{"compound": "IrCuAl2", "space_group": "#187", "method": "DFT-LDA", "remark": "without LO-TO splitting", "maximum zone-center phonon frequency (no LO-TO splitting) [cm⁻¹]": 359}
{"compound": "anticotunnite Li2S", "method": "r2SCAN meta-GGA", "remark": "without LO-TO splitting", "maximum zone-center phonon frequency (no LO-TO splitting) [cm⁻¹]": 469, "experiment": "Li2S (Fm-3m): highest zone-centre phonon = 373 cm⁻¹ (powder, Raman spectroscopy)"}